Computed values

Compound  Symmetry  Case  Theory  Result  measured
CrO(OH)  Pmn21  start: HSE06  G0W0 from HSE06  G0W0 quasiparticle band gap with an HSE06 starting point 5.00 eV; smallest same-spin direct gap from G0W0 on top of HSE06 5.16 eV; CBM exchange splitting (G0W0, HSE06 starting point) 0.00 eV; valence band edge spin splitting (HSE06+G0W0) 0.00 eV  CrO(OH) (phase not stated): optical gap 3.0 eV (n-type inner layer of passive film on Cr, pH 8.5 buffer, photocurrent spectroscopy)
LiAgCrF6  C2  start: HSE06  G0W0 from HSE06  G0W0 quasiparticle band gap with an HSE06 starting point 2.18 eV; smallest same-spin direct gap from G0W0 on top of HSE06 2.20 eV; valence band edge spin splitting (HSE06+G0W0) 1.83 eV  -
AgMnF3  Pm-3m  start: HSE06  G0W0 from HSE06  G0W0 quasiparticle band gap with an HSE06 starting point 3.45 eV; smallest same-spin direct gap from G0W0 on top of HSE06 3.51 eV; CBM exchange splitting (G0W0, HSE06 starting point) 0.00 eV; valence band edge spin splitting (HSE06+G0W0) 0.00 eV  -
spinel MnFe2O4  Fd-3m  start: HSE06  G0W0 from HSE06  G0W0 quasiparticle band gap with an HSE06 starting point 2.34 eV; smallest same-spin direct gap from G0W0 on top of HSE06 2.34 eV; CBM exchange splitting (G0W0, HSE06 starting point) 2.07 eV; valence band edge spin splitting (HSE06+G0W0) 1.06 eV  MnFe2O4 (Fd-3m): band gap 1.5 eV (nanostructure, 6 nm, diffuse reflectance)